First-principles data

Within r2SCAN, beta-K2SO4-type dibarium silicate is found to have a B/G ratio of 2.13, a longitudinal acoustic velocity of 4.89 km/s, a v_t of 2.63 km/s, a v_m of 2.94 km/s, a Debye temperature θ_D of 347 K and a κ_L,min of 0.89 W m⁻¹ K⁻¹.
C2 Fe1 O6 in #147 was studied in r²SCAN+U+rVV10 (remark: metallic, and in good metals electrons carry most of the heat), where its B/G ratio equals 1.46, its longitudinal acoustic velocity equals 5.07 km/s, its v_t equals 3.03 km/s, its v_m equals 3.36 km/s, its Debye temperature θ_D equals 460 K and its κ_L,min equals 1.3 W m⁻¹ K⁻¹.
Au2 Ga1 In1 Y1 in #129 was studied in r2SCAN (remark: metallic, and in good metals electrons carry most of the heat), where its B/G ratio equals 3.90, its longitudinal acoustic velocity equals 3.57 km/s, its v_t equals 1.56 km/s, its v_m equals 1.76 km/s, its Debye temperature θ_D equals 190 K and its κ_L,min equals 0.49 W m⁻¹ K⁻¹.
Within r2SCAN, Co2 In1 Mg2 in #71 (remark: metallic, and in good metals electrons carry most of the heat) is found to have a B/G ratio of 3.66, a longitudinal acoustic velocity of 4.37 km/s, a v_t of 1.96 km/s, a v_m of 2.21 km/s, a Debye temperature θ_D of 256 K and a κ_L,min of 0.70 W m⁻¹ K⁻¹.
Fe1 Ga1 Zr4 in #124 was studied in r2SCAN (remark: metallic, and in good metals electrons carry most of the heat), where its B/G ratio equals 2.95, its longitudinal acoustic velocity equals 4.81 km/s, its v_t equals 2.33 km/s, its v_m equals 2.61 km/s, its Debye temperature θ_D equals 288 K and its κ_L,min equals 0.72 W m⁻¹ K⁻¹.
S1 Sc6 Se3 Si2 in #12 was studied in r2SCAN (remark: metallic, and in good metals electrons carry most of the heat), where its B/G ratio equals 1.50, its longitudinal acoustic velocity equals 6.28 km/s, its v_t equals 3.73 km/s, its v_m equals 4.13 km/s, its Debye temperature θ_D equals 452 K and its κ_L,min equals 1.0 W m⁻¹ K⁻¹.
μ-Nb6Co7 in #166 was studied in r2SCAN (remark: metallic, and in good metals electrons carry most of the heat), where its B/G ratio equals 2.51, its longitudinal acoustic velocity equals 5.85 km/s, its v_t equals 2.98 km/s, its v_m equals 3.34 km/s, its Debye temperature θ_D equals 414 K and its κ_L,min equals 1.1 W m⁻¹ K⁻¹.
Within r2SCAN, Co2 Hf2 Sn1 in #65 (remark: metallic, and in good metals electrons carry most of the heat) is found to have a B/G ratio of 1.88, a longitudinal acoustic velocity of 4.23 km/s, a v_t of 2.36 km/s, a v_m of 2.62 km/s, a Debye temperature θ_D of 302 K and a κ_L,min of 0.74 W m⁻¹ K⁻¹.
Ga1 Pt5 Sb1 in #123 was studied in r2SCAN (remark: metallic, and in good metals electrons carry most of the heat), where its B/G ratio equals 2.92, its longitudinal acoustic velocity equals 4.23 km/s, its v_t equals 2.05 km/s, its v_m equals 2.31 km/s, its Debye temperature θ_D equals 268 K and its κ_L,min equals 0.71 W m⁻¹ K⁻¹.
Within r2SCAN, Sr2PtTeO6 in C2/m is found to have a B/G ratio of 2.66, a longitudinal acoustic velocity of 5.19 km/s, a v_t of 2.60 km/s, a v_m of 2.92 km/s, a Debye temperature θ_D of 361 K and a κ_L,min of 1.0 W m⁻¹ K⁻¹.
La4 S2 Se1 Te1 in #10 was studied in r²SCAN+rVV10 (remark: metallic, and in good metals electrons carry most of the heat), where its B/G ratio equals 2.00, its longitudinal acoustic velocity equals 4.52 km/s, its v_t equals 2.47 km/s, its v_m equals 2.76 km/s, its Debye temperature θ_D equals 270 K and its κ_L,min equals 0.57 W m⁻¹ K⁻¹.
NbN in Fm-3m was studied in r2SCAN (remark: metallic, and in good metals electrons carry most of the heat), where its B/G ratio equals 2.48, its longitudinal acoustic velocity equals 7.78 km/s, its v_t equals 3.98 km/s, its v_m equals 4.46 km/s, its Debye temperature θ_D equals 602 K and its κ_L,min equals 1.8 W m⁻¹ K⁻¹. In the lab, it shows a Debye temperature of 363 K (calorimetric, heat capacity). In the lab, NbN (hexagonal epsilon-NbN, P63/mmc) shows a longitudinal speed of sound of 8.77 km/s (ceramic, 300 K, ultrasonic interferometry) and a transverse speed of sound of 4.91 km/s (ceramic, 300 K, ultrasonic interferometry).
Within r2SCAN, Ni1 Rh2 Te4 in #227 (remark: metallic, and in good metals electrons carry most of the heat) is found to have a B/G ratio of 2.61, a longitudinal acoustic velocity of 4.25 km/s, a v_t of 2.14 km/s, a v_m of 2.40 km/s, a Debye temperature θ_D of 252 K and a κ_L,min of 0.59 W m⁻¹ K⁻¹.
CaLa4Cu6S10 in P-1 was studied in r2SCAN, where its B/G ratio equals 1.95, its longitudinal acoustic velocity equals 4.99 km/s, its v_t equals 2.75 km/s, its v_m equals 3.07 km/s, its Debye temperature θ_D equals 337 K and its κ_L,min equals 0.80 W m⁻¹ K⁻¹.
Within r²SCAN+rVV10, C4H7LiO2 in #14 is found to have a B/G ratio of 2.02, a longitudinal acoustic velocity of 4.17 km/s, a v_t of 2.28 km/s, a v_m of 2.54 km/s, a Debye temperature θ_D of 368 K and a κ_L,min of 1.1 W m⁻¹ K⁻¹.
Ba1 Ca1 Sn1 in #129 was studied in r2SCAN, where its B/G ratio equals 1.66, its longitudinal acoustic velocity equals 3.50 km/s, its v_t equals 2.02 km/s, its v_m equals 2.24 km/s, its Debye temperature θ_D equals 197 K and its κ_L,min equals 0.36 W m⁻¹ K⁻¹.
36H-carborundum in #156 was studied in r2SCAN, where its B/G ratio equals 1.12, its longitudinal acoustic velocity equals 12.4 km/s, its v_t equals 7.93 km/s, its v_m equals 8.72 km/s, its Debye temperature θ_D equals 1191 K and its κ_L,min equals 3.3 W m⁻¹ K⁻¹. Experimentally, SiC (phase not stated) has a longitudinal speed of sound of 11.6 km/s, a transverse speed of sound of 7.27 km/s (approximate) and a Debye temperature of 1200 K (298 K).
BaSrZn2F8 in I-4 was studied in r2SCAN, where its B/G ratio equals 3.52, its longitudinal acoustic velocity equals 4.32 km/s, its v_t equals 1.96 km/s, its v_m equals 2.21 km/s, its Debye temperature θ_D equals 264 K and its κ_L,min equals 0.74 W m⁻¹ K⁻¹.
Within r2SCAN, Mn1 Sc2 Si2 Ti1 in #115 (remark: metallic, and in good metals electrons carry most of the heat) is found to have a B/G ratio of 1.58, a longitudinal acoustic velocity of 6.78 km/s, a v_t of 3.98 km/s, a v_m of 4.41 km/s, a Debye temperature θ_D of 507 K and a κ_L,min of 1.2 W m⁻¹ K⁻¹.
Fe1 O6 Rh1 Sr2 in #225 was studied in r²SCAN+U (remark: metallic, and in good metals electrons carry most of the heat), where its B/G ratio equals 1.88, its longitudinal acoustic velocity equals 7.05 km/s, its v_t equals 3.94 km/s, its v_m equals 4.38 km/s, its Debye temperature θ_D equals 569 K and its κ_L,min equals 1.6 W m⁻¹ K⁻¹.
Within r2SCAN, Bi1 Ni1 Se1 in #31 (remark: metallic, and in good metals electrons carry most of the heat) is found to have a B/G ratio of 2.05, a longitudinal acoustic velocity of 3.82 km/s, a v_t of 2.08 km/s, a v_m of 2.32 km/s, a Debye temperature θ_D of 251 K and a κ_L,min of 0.59 W m⁻¹ K⁻¹.
Within r²SCAN+U, Mn2 O6 Pt1 in #150 is found to have a B/G ratio of 1.83, a longitudinal acoustic velocity of 7.12 km/s, a v_t of 4.00 km/s, a v_m of 4.45 km/s, a Debye temperature θ_D of 623 K and a κ_L,min of 1.9 W m⁻¹ K⁻¹.
Rh2 Sb1 Te1 in #187 was studied in r2SCAN (remark: metallic, and in good metals electrons carry most of the heat), where its B/G ratio equals 2.83, its longitudinal acoustic velocity equals 4.68 km/s, its v_t equals 2.29 km/s, its v_m equals 2.58 km/s, its Debye temperature θ_D equals 285 K and its κ_L,min equals 0.71 W m⁻¹ K⁻¹.
Within r2SCAN, Cu1 Gd1 Pb1 in #186 (remark: metallic, and in good metals electrons carry most of the heat) is found to have a B/G ratio of 1.54, a longitudinal acoustic velocity of 3.67 km/s, a v_t of 2.17 km/s, a v_m of 2.40 km/s, a Debye temperature θ_D of 252 K and a κ_L,min of 0.55 W m⁻¹ K⁻¹.